We ran DFT (r2SCAN) on W<sub>68</sub>Si<sub>32</sub> glass (at.%) (remark: a learned potential made the glass) and found that its density ρ is 14.7 g/cm³.
When bixbyite diindium trioxide is calculated with G0W0@r2SCAN, with spin-orbit coupling where it matters, at 300 K, the G0W0 electron density-of-states effective mass is 0.20 mₑ.
We ran DFT (r2SCAN) on Hf<sub>3</sub>Ni<sub>4</sub>P<sub>4</sub> (Immm, No. 71) and found that its Re ε<sub>r</sub> at 633 nm wavelength is 3.6 and its ε<sub>2</sub> at 633 nm is 17.
We ran r2SCAN+rVV10 on palladium(IV) oxide (P6<sub>3</sub>mc, No. 186) and found that its one-dimensional r.m.s. amplitude of vibration of palladium atoms at 298 K is 0.067 Å and its one-dimensional r.m.s. amplitude of vibration of oxygen atoms at 298 K is 0.080 Å.
Measurements on Ti3AlC2 (P63/mmc) find a bulk modulus of 165 GPa (295 K). We ran PET-OMAD, Reuss's bound at 300 K, on a structure that the potential relaxed and DFT didn't on Ti3AlC2 (P63/mmc) and found that its bulk modulus K is 145 GPa.
We ran r2SCAN+U on Cu8ZnCoTa6O24 (P1) and found that its density ρ is 8.03 g/cm³ and its energy above the lowest-energy combination of other phases is 71 meV atom⁻¹.
We ran DFT (r2SCAN) on double perovskite NaLa<sub>2</sub>RuO<sub>6</sub> (600 K) and found that its a-axis lattice thermal conductivity is 1.7 W m-1 K-1, its κ<sub>L</sub>,b is 1.6 W m-1 K-1 and its lattice thermal conductivity along the c axis is 1.6 W m-1 K-1.
We ran DFT (r2SCAN) on La3As5O12 (I-43m) and found that its first-neighbor distance r(As–O) is 1.75 Å and its first-neighbor distance r(La–O) is 2.37 Å.
When Cd<sub>2</sub>Zn<sub>3</sub>Se<sub>3</sub>Te<sub>2</sub> (R3m, No. 160) is calculated with DFT (r2SCAN), the conduction-band effective mass is 0.10 mₑ.
When a (001)-oriented AlCrO<sub>3</sub> surface (P2<sub>1</sub>/m, No. 11) is calculated with DFT (r2SCAN), the E<sub>surf</sub> is 0.5 J/m^2.
We ran DFT (r2SCAN) on Ni<sub>2</sub>RhPdSi<sub>2</sub> (P4mm, No. 99) and found that its interband ε<sub>2</sub> at 3 eV is 15 and its interband ε<sub>2</sub> at 5 eV is 9.2.
When Sc<sub>3</sub>Se<sub>2</sub>SF<sub>3</sub> (R32, No. 155) is calculated with DFT (PBEsol), the bulk modulus K is 114 GPa.